First-principles data

| Compound | Space group | Case | Theory | Remark | Result | expt. |
|---|---|---|---|---|---|---|
| Co3Sc2Si5 | Ibam, no. 72 | - | r²SCAN | the magnetic order is undecided | largest site-resolved magnetic moment 0.43 μ_B; saturation magnetic polarisation Js 0.04 T; absolute DOS spin polarization at EF 2 %; energetic preference for ferromagnetism over the lowest-lying alternative ordering 2 meV per magnetic atom | - |
| D019 WCo3 | P63/mmc | -3% uniaxial strain along [0001] | r²SCAN | - | frequency of the lowest Γ-point optical mode (negative values denote imaginary frequencies) 103.2 cm^-1 | - |
| Sr3SbBr3 | Pm-3m, no. 221 | - | WC | - | frequency of the lowest Γ-point optical mode (negative values denote imaginary frequencies) 36.94 cm^-1 | - |
| GeOSe | P21/c, no. 14 | - | r2SCAN+rVV10 | - | average second-order on-site IFC of Ge atoms 390 N/m; average second-order on-site IFC of O atoms 269 N/m; average second-order on-site IFC of Se atoms 141 N/m | - |
| ZnCu3Pt4 | I4/mmm, no. 139 | - | r²SCAN | - | average interband ε₂ between 800 and 2500 nm 40 | - |
| ordered ZnS0.8Te0.2 | R3m, no. 160 | at 1.5 GPa | Stillinger-Weber (force field) | without LO-TO splitting | highest optical phonon frequency at Γ 460 cm^-1 | - |
| WSSe | R3m, no. 160 | +1% biaxial strain in the (0001) plane | GFN1-xTB (tight binding) | doubtful: it relaxed to a cell whose proportions differ from the given one's by over 8%; without LO-TO splitting | highest optical phonon frequency at Γ 414 cm^-1 | WSSe (Janus 2H-type monolayer, P3m1): highest zone-centre phonon = 423 cm⁻¹ (monolayer, 10 K, Raman) |
| NiB | Pnma, no. 62 | - | r²SCAN | - | CIELAB lightness L* 75; colour parameter a* 0.00; color parameter b* 2; CIELAB chroma 2 | - |
| YPmCl3 | C2/m, no. 12 | - | r2SCAN+rVV10 shifted to the HSE06 gap | - | n(0) 2.75; electronic contribution to the dielectric constant 7.54; refractive index n (λ = 589 nm) 2.10; long-wavelength refractive-index anisotropy 0.296; birefringence at 589 nm 0.937; direct optical absorption onset E_onset at 1 μm⁻¹ 1.26 eV | - |
| pyrite-type GeN2 | - | missing N atom, in equilibrium with the phases into which the crystal would decompose | r2SCAN with HSE06 band edges | - | formation energy ΔEf with the Fermi level at the center of the bandgap 1.85 eV | - |
| NbCu3Te3Se | R3m, no. 160 | electron transport | r2SCAN+SOC | The undoped crystal's own electrons and holes change the coefficient by 10 μV/K or more up to 10¹⁸ per cm³ at 900 K, and the second set's often at heavier doping and lower temperature too. Those values hang on the gap, and on giving electrons and holes the same relaxation time. r2SCAN usually makes a gap too narrow. HSE06 gives these bands a gap of 1.40 eV | Seebeck coefficient (1e+18 cm⁻³ doping, 900 K) -492 μV/K; Seebeck coefficient (1e+19 cm⁻³ doping, 900 K) -535 μV/K; Seebeck coefficient (1e+20 cm⁻³ doping, 900 K) -341 μV/K; Seebeck coefficient (1e+21 cm⁻³ doping, 900 K) -152 μV/K | - |
| FeNaO2 | P3121, no. 152 | - | HSE06 | - | calculated min. direct gap 4.64 eV; mass density 3.43 g/cm3; energy above the lowest-energy combination of other phases 52 meV/atom | FeNaO2 (phase not stated): density = 4.05 g/cm³ |